Computed values

rhombohedral MgLa₂TiO₆ in #148 was studied in TM, where its energy of formation equals -3.42 eV per atom.
orthorhombic ordered Cs₀.₅Rb₁.₅PtSb₂ in #38 was studied in HSE06, where its energy of formation equals -0.59 eV per atom.
Within r2SCAN, orthorhombic TaVGa in #63 is found to have an energy of formation of -0.28 eV per atom.
tetragonal KSrSb in #129 was studied in rVV10, where its energy of formation equals -0.77 eV per atom.
Within r2SCAN, tetragonal TiTa₈ in #139 is found to have an energy of formation of 0.03 eV per atom.
Within r2SCAN, tetragonal CuFeO in #129 is found to have an energy of formation of -0.67 eV per atom.
Within LDA, orthorhombic Ti₅Al₃ in #65 (remark: doubtful: it includes the strain energy of another functional's geometry) is found to have an energy of formation of -0.31 eV per atom.
Within rev-vdW-DF2, trigonal GeSb₂Te₄ is found to have an energy of formation of -0.11 eV per atom. In experiments on it, the formation enthalpy is -79.14 kJ/mol (layered tetradymite-like, 298 K, silver-saturated, extrapolated from 455-505 K, EMF of galvanic cells).
Tl2CrHf2S6 in C2/m was studied in r2SCAN, where its energy of formation equals -1.30 eV per atom.
Within HSE06, hexagonal TiPo in #194 is found to have an energy of formation of -0.05 eV per atom.
Within r2SCAN, CoAg6Sn in R-3m is found to have an energy of formation of 0.16 eV per atom.
Within r2SCAN+U+rVV10, tetragonal Rb₂KCu₂Cl₇ in #139 is found to have an energy of formation of -1.49 eV per atom.
trigonal HfZr₂Rh₃ in #164 was studied in PBEsol, where its energy of formation equals -0.77 eV per atom.
MgCr2O4 in Cmcm was studied in PBE+D3, where its energy of formation equals -2.17 eV per atom. In the lab, MgCr2O4 (Fd-3m) shows a formation enthalpy of -426.3 kcal/mol (298 K).
Within PET-OMAD-S (machine-learned potential), AlB2-type MgB₂ in #191 is found to have an energy of formation of -0.14 eV per atom. Measurements on it find a formation enthalpy of -51.5 kJ/mol (calorimetry).
Within r2SCAN, tetragonal Ti₁₀Zn₈GaGe in #139 is found to have an energy of formation of -0.28 eV per atom.
orthorhombic RuNi₅ in #65 was studied in PBEsol, where its energy of formation equals 0.08 eV per atom.
Within r2SCAN, Cu12Zn3Ge in P4/mmm is found to have an energy of formation of -0.05 eV per atom.
Within PBEsol, trigonal ordered HgS₀.₂₅Te₀.₇₅ in #156 is found to have an energy of formation of -0.12 eV per atom.
Within HSE06, rhombohedral ordered KCrTe₁.₇₅Se₀.₂₅ in #160 is found to have an energy of formation of -0.77 eV per atom.
Within LDA, trigonal PdNi₂ in #164 (remark: doubtful: it includes the strain energy of another functional's geometry) is found to have an energy of formation of 0.11 eV per atom.
Within PBEsol, hexagonal Sc₃CuZn₃Si₂ in #189 is found to have an energy of formation of -0.63 eV per atom.
monoclinic CaAuInGa in #12 was studied in r2SCAN, where its energy of formation equals -0.64 eV per atom.
Within r2SCAN, Ti12CoAl3 in P4/mmm is found to have an energy of formation of -0.18 eV per atom.